At the r2SCAN level, Co2KAs2 [I4/mmm] shows a formation energy relative to the convex hull of 0.0 meV atom⁻¹, an E_coh of 3.58 eV/atom, a density of states at the Fermi level of 0.36 per eV per atom, a bare electronic specific heat coefficient γ of 4.20 mJ/(mol K²) and a density of 5.33 g/cm3. Experiment gives it a Sommerfeld coefficient of 6.9 mJ/(mol K²) (below 5 K, from the heat capacity, on a single crystal). According to r2SCAN, Ag2MgSr6 [Immm] has a formation energy relative to the convex hull of 17 meV atom⁻¹, an E_coh of 2.16 eV/atom, a density of states at the Fermi level of 0.85 per eV per atom, a bare electronic specific heat coefficient γ of 18.18 mJ/(mol K²) and a density of 3.52 g/cm3. According to r²SCAN+rVV10, Th2PCl2 [P-3m1] has a formation energy relative to the convex hull of 0.0 meV atom⁻¹, an E_coh of 5.81 eV/atom, a density of states at the Fermi level of 0.34 per eV per atom, a bare electronic specific heat coefficient γ of 4.00 mJ/(mol K²), a density of 6.99 g/cm3 and a formation energy with SOC of -2.026 eV/atom. According to r2SCAN, Co2AuS4 [Fd-3m] has a formation energy relative to the convex hull of 66 meV atom⁻¹, an E_coh of 3.91 eV/atom, a density of states at the Fermi level of 0.46 per eV per atom, a bare electronic specific heat coefficient γ of 7.63 mJ/(mol K²), a density of 6.52 g/cm3 and a formation energy with SOC of -0.389 eV/atom. At the r2SCAN level, SnPd6Y [P4/mmm] shows a formation energy relative to the convex hull of 4 meV atom⁻¹, an E_coh of 4.69 eV/atom, a density of states at the Fermi level of 0.21 per eV per atom, a bare electronic specific heat coefficient γ of 4.00 mJ/(mol K²), a density of 10.58 g/cm3 and a formation energy with SOC of -0.682 eV/atom. At the r2SCAN level, RuVAs [Pnma] shows a formation energy relative to the convex hull of 18 meV atom⁻¹, an E_coh of 5.06 eV/atom, a density of states at the Fermi level of 0.14 per eV per atom, a bare electronic specific heat coefficient γ of 1.02 mJ/(mol K²) and a density of 8.60 g/cm3. According to r2SCAN, cubic double perovskite IrYBa2O6 has a formation energy relative to the convex hull of 0.0 meV atom⁻¹, an E_coh of 5.87 eV/atom, a density of states at the Fermi level of 0.30 per eV per atom, a bare electronic specific heat coefficient γ of 7.1 mJ/(mol K²), a density of 7.42 g/cm3 and a formation energy with SOC of -2.644 eV/atom. According to r2SCAN, Sn3La2 [P4/mbm] has a formation energy relative to the convex hull of 45 meV atom⁻¹, an E_coh of 4.32 eV/atom, a density of states at the Fermi level of 0.45 per eV per atom, a bare electronic specific heat coefficient γ of 5.35 mJ/(mol K²), a density of 6.83 g/cm3 and a formation energy with SOC of -0.795 eV/atom.